Computed values

- HP2-silicon(IV) sulfide, for T = 600 K: DFT-r2SCAN lattice thermal conductivity (a) 1.7 W/(m K), lattice thermal conductivity (b) 2.0 W/(m K), lattice thermal conductivity (c) 1.5 W/(m K)
- Cd2Sn2SbP3 (C2), at 300 K: r²SCAN+rVV10 lattice thermal conductivity (a) 8.3 W/(m K), lattice thermal conductivity (b) 7.6 W/(m K), lattice thermal conductivity (c) 9.1 W/(m K)
- potassium hexafluoroplatinate (P-3m1), for T = 300 K: DFT-r2SCAN lattice thermal conductivity 0.94 W/(m K), isotopically pure lattice thermal conductivity 0.94 W/(m K), lattice thermal conductivity in 100 nm grains 0.86 W/(m K), lattice thermal diffusivity 0.39 mm²/s, isochoric heat capacity 2.42 MJ/(m³ K), heat capacity weighted anharmonic linewidth percent of frequency 7.9
- ZrV<sub>2</sub>Se<sub>4</sub> (Cm), for T = 600 K: DFT-r2SCAN lattice thermal conductivity 2.7 W/(m K), isotopically pure lattice thermal conductivity 2.7 W/(m K), lattice thermal conductivity in 100 nm grains 2.1 W/(m K), lattice thermal diffusivity 1.4 mm²/s, isochoric heat capacity 1.93 MJ/(m³ K), heat capacity weighted anharmonic linewidth percent of frequency 2.1
- Ba<sub>2</sub>FeO<sub>3</sub>F (P4/nmm), for T = 300 K: r²SCAN+U lattice thermal conductivity 4.1 W/(m K), isotopically pure lattice thermal conductivity 4.1 W/(m K), lattice thermal conductivity in 100 nm grains 3.0 W/(m K), lattice thermal diffusivity 1.8 mm²/s, isochoric heat capacity 2.27 MJ/(m³ K), heat capacity weighted anharmonic linewidth percent of frequency 3.0
- Cu6TaNbS8 (P-4m2), at 600 K: DFT-r2SCAN lattice thermal conductivity (a) 1.8 W/(m K), lattice thermal conductivity (b) 1.8 W/(m K), lattice thermal conductivity (c) 1.9 W/(m K)
- SrAu2P4 (Fddd), at 300 K: DFT-r2SCAN lattice thermal conductivity (a) 3.1 W/(m K), lattice thermal conductivity (b) 3.5 W/(m K), lattice thermal conductivity (c) 0.75 W/(m K)
- Sc<sub>3</sub>C<sub>4</sub> (P4/mnc), for T = 300 K: DFT-r2SCAN (remark: metallic, and in good metals electrons carry most of the heat; the lattice part leaves out scattering by electrons, so may be too high) lattice thermal conductivity (a) 8.8 W/(m K), lattice thermal conductivity (b) 8.8 W/(m K), lattice thermal conductivity (c) 5.5 W/(m K)
- CuCr2O4 (I41/amd), at 600 K: r²SCAN+U lattice thermal conductivity (a) 3.5 W/(m K), lattice thermal conductivity (b) 3.5 W/(m K), lattice thermal conductivity (c) 3.0 W/(m K)
- Sr<sub>5</sub>Bi<sub>2</sub>Te<sub>2</sub>S<sub>6</sub> (P-3m1), for T = 600 K: r²SCAN+rVV10 lattice thermal conductivity (a) 1.7 W/(m K), lattice thermal conductivity (b) 1.7 W/(m K)
- olivine-type Mg<sub>2</sub>SiS<sub>4</sub>, for T = 300 K: DFT-r2SCAN lattice thermal conductivity 4.7 W/(m K), isotopically pure lattice thermal conductivity 4.8 W/(m K), lattice thermal conductivity in 100 nm grains 3.3 W/(m K), lattice thermal diffusivity 2.6 mm²/s, isochoric heat capacity 1.78 MJ/(m³ K), heat capacity weighted anharmonic linewidth percent of frequency 1.5
- YIn3Se4 (R-3m), at 300 K: r²SCAN+rVV10 lattice thermal conductivity (a) 0.99 W/(m K), lattice thermal conductivity (b) 0.99 W/(m K), lattice thermal conductivity (c) 0.50 W/(m K)
- potassium nickel(IV) periodate (P312), for T = 300 K: DFT-r2SCAN lattice thermal conductivity (a) 13 W/(m K), lattice thermal conductivity (b) 13 W/(m K), lattice thermal conductivity (c) 1.6 W/(m K)
- Gd3InO6 (R-3), at 600 K: DFT-r2SCAN lattice thermal conductivity 5.2 W/(m K), isotopically pure lattice thermal conductivity 5.2 W/(m K), lattice thermal conductivity in 100 nm grains 3.4 W/(m K), lattice thermal diffusivity 2.0 mm²/s, isochoric heat capacity 2.61 MJ/(m³ K), heat capacity weighted anharmonic linewidth percent of frequency 3.9
- Li<sub>3</sub>VO<sub>4</sub>·6H<sub>2</sub>O (R3), for T = 300 K: DFT-r2SCAN lattice thermal conductivity 3.0 W/(m K), isotopically pure lattice thermal conductivity 3.0 W/(m K), lattice thermal conductivity in 100 nm grains 2.3 W/(m K), lattice thermal diffusivity 1.3 mm²/s, isochoric heat capacity 2.32 MJ/(m³ K)
- Sr3Si2P4 (C2/c), at 300 K: r²SCAN+rVV10 lattice thermal conductivity 3.7 W/(m K), isotopically pure lattice thermal conductivity 3.7 W/(m K), lattice thermal conductivity in 100 nm grains 2.2 W/(m K), lattice thermal diffusivity 2.5 mm²/s, isochoric heat capacity 1.48 MJ/(m³ K), heat capacity weighted anharmonic linewidth percent of frequency 1.2
- AgNi2CoF8 (Cmmm), at 300 K: r²SCAN+U lattice thermal conductivity (a) 4.6 W/(m K), lattice thermal conductivity (b) 4.0 W/(m K), lattice thermal conductivity (c) 4.8 W/(m K)
- diaspore (AlO(OH)) (Pnma), at 300 K: DFT-r2SCAN lattice thermal conductivity (a) 21 W/(m K), lattice thermal conductivity (b) 44 W/(m K), lattice thermal conductivity (c) 22 W/(m K); vs experimental value: AlO(OH) (Pmn21): thermal conductivity = 10.9 W/(m K) (polycrystal, 295 K, time-domain thermoreflectance)
- Ca<sub>2</sub>HoTaO<sub>6</sub> (P2<sub>1</sub>/c), for T = 600 K: DFT-r2SCAN lattice thermal conductivity (a) 1.8 W/(m K), lattice thermal conductivity (b) 1.8 W/(m K), lattice thermal conductivity (c) 1.9 W/(m K)
- ScWO<sub>4</sub> (Cmmm), for T = 600 K: r²SCAN+U lattice thermal conductivity (a) 7.5 W/(m K), lattice thermal conductivity (b) 6.4 W/(m K), lattice thermal conductivity (c) 14 W/(m K)
- Sr<sub>2</sub>Cu<sub>3</sub>O<sub>4</sub>Br<sub>2</sub> (I4/mmm), for T = 300 K: DFT-r2SCAN lattice thermal conductivity 3.6 W/(m K), isotopically pure lattice thermal conductivity 3.6 W/(m K), lattice thermal conductivity in 100 nm grains 2.9 W/(m K), lattice thermal diffusivity 1.8 mm²/s, isochoric heat capacity 1.97 MJ/(m³ K), heat capacity weighted anharmonic linewidth percent of frequency 2.8
- double perovskite Nd<sub>2</sub>CoMnO<sub>6</sub>, for T = 600 K: r²SCAN+U lattice thermal conductivity 3.0 W/(m K), isotopically pure lattice thermal conductivity 3.0 W/(m K), lattice thermal conductivity in 100 nm grains 2.4 W/(m K), lattice thermal diffusivity 0.90 mm²/s, isochoric heat capacity 3.35 MJ/(m³ K), heat capacity weighted anharmonic linewidth percent of frequency 4.6
- disodium pentasulfide (Pnma), for T = 300 K: DFT-r2SCAN lattice thermal conductivity 0.86 W/(m K), isotopically pure lattice thermal conductivity 0.86 W/(m K), lattice thermal conductivity in 100 nm grains 0.77 W/(m K), lattice thermal diffusivity 0.53 mm²/s, isochoric heat capacity 1.62 MJ/(m³ K), heat capacity weighted anharmonic linewidth percent of frequency 5.8
- RbGdO<sub>2</sub> (R-3m), for T = 300 K: DFT-r2SCAN lattice thermal conductivity (a) 8.6 W/(m K), lattice thermal conductivity (b) 8.6 W/(m K), lattice thermal conductivity (c) 3.7 W/(m K)